Tables give the electron affinity of bromine as 3.36 eV.

In the gas phase, molybdenum has an electron affinity of 0.75 eV as a free atom.